Reported measurements

[lab-measured] PrOs4P12 (skutterudite, Im-3, Z = 2): conventional cell volume = 527.8 Å³, or 15.52 Å³ per atom
[lab-measured] Zn2TiO4 (spinel, Fd-3m, Z = 8): conventional cell volume = 608.7 Å³, or 10.87 Å³ per atom
[lab-measured] KCa4B3O9 (Ama2, Z = 4, 295 K, diffraction): conventional cell volume = 798.5 Å³, or 11.74 Å³ per atom
[lab-measured] BiOF (P4/nmm, Z = 2, diffraction): conventional cell volume = 87.95 Å³, or 14.66 Å³ per atom
[lab-measured] C14H6F2N2OS (P-1, Z = 2, 298 K, diffraction): conventional cell volume = 602.3 Å³, or 11.58 Å³ per atom
[lab-measured] Ir (fcc, Fm-3m, 4 atoms per cell, 293 K): conventional cell volume = 56.23 Å³, or 14.06 Å³ per atom
[lab-measured] PuRu (Pm-3m, Z = 1, diffraction): conventional cell volume = 38.05 Å³, or 19.03 Å³ per atom
[lab-measured] LuS (Fm-3m, Z = 4, diffraction): conventional cell volume = 153.6 Å³, or 19.21 Å³ per atom
[lab-measured] Zn2AsHO5 (Pnnm, 36 atoms per cell, diffraction): conventional cell volume = 427.8 Å³, or 11.88 Å³ per atom
[lab-measured] PI3 (hexagonal, P63, 8 atoms per cell): conventional cell volume = 326.6 Å³, or 40.83 Å³ per atom
[lab-measured] YNbO4 (C2/c, Z = 4, diffraction): conventional cell volume = 296.8 Å³, or 12.36 Å³ per atom
[lab-measured] Pa (I4/mmm, 2 atoms per cell, diffraction): conventional cell volume = 49.88 Å³, or 24.94 Å³ per atom
[lab-measured] NiIn2S4 (spinel, Fd-3m, 56 atoms per cell): conventional cell volume = 1164 Å³, or 20.78 Å³ per atom
[lab-measured] CuS (covellite, P63/mmc, 12 atoms per cell): conventional cell volume = 203.5 Å³, or 16.96 Å³ per atom
[lab-measured] Li3Sb (α, Na3As type, P63/mmc, Z = 2, high-temperature phase, above 923 K): conventional cell volume = 160 Å³, or 19.99 Å³ per atom
[lab-measured] MoSi2 (CaC2 type, I4/mmm, 6 atoms per cell): conventional cell volume = 80.95 Å³, or 13.49 Å³ per atom